Simulation summary

PET-MAD-S 1.6 (machine-learned potential) gives Ba2SSe (R3m) an atomic volume of 34.6 A^3/atom.
DFT-PBEsol gives α-Ta2C an atomic volume of 13.6 A^3/atom. Measurements on it find a volume of 13.77 Å³/atom (293 K, diffraction).